Calculated properties

1. hexagonal nickel monotelluride: r2SCAN meta-GGA mean atomic volume 18 A^3/atom; vs expt.: volume 18.15 Å³/atom (diffraction)
2. rock-salt NaF (Fm-3m): DFT (PBEsol) mean atomic volume 13 A^3/atom; vs expt.: volume 12.49 Å³/atom (341 K, diffraction)
3. Sn3HgIr2Eu2 (Cm): r2SCAN meta-GGA mean atomic volume 23 A^3/atom
4. In7Nb2C (R-3m): DFT (PBEsol) mean atomic volume 22 A^3/atom